First-principles data

cubic SRO (space group Pm-3m)
functional: r²SCAN
slope of ω(P) for the highest-energy phonon: 8.6 cm-1/GPa
mode Grüneisen parameter of the highest-frequency phonon: 2.64
elastic bulk modulus: 176 GPa
measured: SrRuO3 (orthorhombic perovskite, Pnma): bulk modulus = 192 GPa (powder, 300 K, high-pressure XRD equation of state)

ordered MgTe0.2Se0.8 (space group I-4m2)
functional: r2SCAN+rVV10
slope of ω(P) for the highest-energy phonon: 6.7 cm-1/GPa
mode Grüneisen parameter of the highest-frequency phonon: 0.98
lowest Grüneisen parameter among modes from 50 cm-1 upward: -1.3
elastic bulk modulus: 48 GPa